Calculated properties

formula	space group	system	method	remark	result	lab value
a-Zr–Nb–B (68 at.% Zr, 22 at.% Nb and 10 at.% B)	-	-	r2SCAN	a learned potential made the glass	density of states N(E_F) 0.99 per eV per atom; noninteracting Sommerfeld coefficient 2.8 ×10⁻⁴ k_B/K per atom	-
BaSr23Zr4O32	Cmmm	-	a learned potential, harmonic, on a structure that the potential relaxed and DFT didn't	-	MLIP ratio of the top to the bottom of the first phonon gap (1 if gapless) 1.02; ZPE (MLIP) 48.8 meV per atom; vibrational contribution to the entropy at T = 298 K (ML potential) 1476 J/(mol K)	-
monoclinic Au4Ga2Sn5	C2/m	-	r2SCAN	-	E above hull 77 meV per atom; E_coh 3.31 eV atom⁻¹; electronic density of states at the Fermi level N(E_F) 0.40 per eV per atom; bare electronic specific heat coefficient γ 10.3 mJ/(mol K²); mass density 10.19 g/cm^3; formation enthalpy with spin-orbit coupling -0.073 eV atom⁻¹	-
melt-quenched amorphous hafnium titanium oxide (Ti/(Hf+Ti) = 0.26)	-	-	r2SCAN+rVV10	a learned potential made the glass	phonon entropy at room temperature 2.33 k_B per atom; zero-point energy (ZPE) 69.7 meV per atom	-
hexagonal BaLaSe2	P63/mmc	-	r2SCAN+rVV10	-	E above hull 50 meV per atom; E_coh 5.25 eV atom⁻¹; electronic density of states at the Fermi level N(E_F) 0.50 per eV per atom; bare electronic specific heat coefficient γ 4.72 mJ/(mol K²); mass density 5.74 g/cm^3	-
clinopyroxene MgGeO3	C2/c	-	r2SCAN	-	C_V at 50 K 7.0 J/(mol K); C_V at 100 K 29.0 J/(mol K); C_V at 200 K 67.0 J/(mol K); C_V at 298 K 88.5 J/(mol K); C_V at 600 K 113.0 J/(mol K); C_V at 1000 K 120.0 J/(mol K)	-
rhombohedral CuO24P6Sb3	R3	-	r2SCAN	-	C_V at 50 K 71 J/(mol K); C_V at 100 K 204 J/(mol K); C_V at 200 K 411 J/(mol K); C_V at 298 K 541 J/(mol K); C_V at 600 K 724 J/(mol K); C_V at 1000 K 796 J/(mol K)	-
Zn2MnAl3S8	R-3m	-	r2SCAN	-	C_V at 50 K 49 J/(mol K); C_V at 100 K 150 J/(mol K); C_V at 200 K 266 J/(mol K); C_V at 298 K 307 J/(mol K); C_V at 600 K 337 J/(mol K); C_V at 1000 K 344 J/(mol K)	-
melt-quenched amorphous SnAlOx (Sn:Al = 73:27)	-	-	r2SCAN+rVV10	a learned potential made the glass	phonon entropy at room temperature 2.14 k_B per atom; zero-point energy (ZPE) 74.4 meV per atom	-
Nb19Ge5	Pmmm	-	r2SCAN, harmonic, at constant volume	-	r²SCAN-calculated harmonic lattice heat capacity C_v at 298 K 569 J/(mol K)	-
monoclinic Al2NiSe4	C2/m	on the lattice of NiCo2Se4	PBEsol+DMFT	-	Sommerfeld constant 9.898 mJ/(mol K²)	-
Ta5Mo	Cmmm	(010) surface, 6.9 Å film	PBEsol+DMFT	-	Sommerfeld constant 18.732 mJ/(mol K²)	-
C16 Zr2Ni	I4/mcm	-	PBEsol+DMFT	-	Sommerfeld constant 7.824 mJ/(mol K²)	Sommerfeld coefficient 18 mJ/(mol K²) (at a low temperature, by calorimetry)
melt-quenched amorphous Ge–Te–Se (19 at.% Ge, 73 at.% Te and 8 at.% Se)	-	-	r2SCAN+rVV10	a learned potential made the glass	phonon entropy at room temperature 5.83 k_B per atom; zero-point energy (ZPE) 19.7 meV per atom	-
Cr3Fe2Si2	R3m	-	r2SCAN	-	E above hull 134 meV per atom; E_coh 4.23 eV atom⁻¹; electronic density of states at the Fermi level N(E_F) 0.61 per eV per atom; bare electronic specific heat coefficient γ 10.08 mJ/(mol K²); mass density 6.85 g/cm^3	-
ScMoSi	Pnma	-	r2SCAN, harmonic, at constant volume	-	r²SCAN-calculated harmonic lattice heat capacity C_v at 298 K 66.0 J/(mol K)	-
ternary skutterudite Ge3Ir2Se3	-	temperature: 300	self-consistent phonons (a learned potential corrected by r2SCAN+rVV10, on DFT's structure as the potential relaxed it when warm)	-	vibrational entropy at room temperature from SCPH with an r2SCAN-corrected machine-learning potential 244.8 J/(mol K); onset temperature of phonon stability (SCPH, ML potential corrected to r²SCAN) 0.0 K; SCPH anharmonicity σ at room temperature excluding zero-point fluctuations (interatomic potential corrected to the r2SCAN level) 0.15	-
tetragonal CaCoP2Rh	I-4m2	+4.5% shear strain between [110] and [001]	PBEsol+DMFT	-	Sommerfeld constant 11.315 mJ/(mol K²)	-
pure NiSb	-	-	r2SCAN	-	volume change vs. the unreacted elements -18.71 %; energy of formation ΔE_f -49.20 kJ/mol; E(compound) − E(competing phases) -17.42 kJ/mol	-
tetragonal Au4Mg2Ni	I4/mmm	-	r2SCAN	-	E above hull 72 meV per atom; E_coh 3.45 eV atom⁻¹; electronic density of states at the Fermi level N(E_F) 0.32 per eV per atom; bare electronic specific heat coefficient γ 5.32 mJ/(mol K²); mass density 12.26 g/cm^3; formation enthalpy with spin-orbit coupling -0.352 eV atom⁻¹	-
hexagonal Mg6Sr2Zn3	P-62m	-	r2SCAN	-	E above hull 77 meV per atom; E_coh 1.73 eV atom⁻¹; electronic density of states at the Fermi level N(E_F) 0.66 per eV per atom; bare electronic specific heat coefficient γ 17.2 mJ/(mol K²); mass density 3.04 g/cm^3	-
amorphous Hf93La7 oxynitride with 35% N	-	-	r2SCAN+rVV10	a learned potential made the glass	phonon entropy at room temperature 2.55 k_B per atom; zero-point energy (ZPE) 66.2 meV per atom	-
ZrRhIrSn	I-4m2	-	r2SCAN	-	E above hull 36 meV per atom; E_coh 6.15 eV atom⁻¹; electronic density of states at the Fermi level N(E_F) 0.19 per eV per atom; bare electronic specific heat coefficient γ 1.76 mJ/(mol K²); mass density 12.32 g/cm^3; formation enthalpy with spin-orbit coupling -0.757 eV atom⁻¹	-
VW	Fd-3m	-	PBEsol+DMFT	-	Sommerfeld constant 5.666 mJ/(mol K²)	-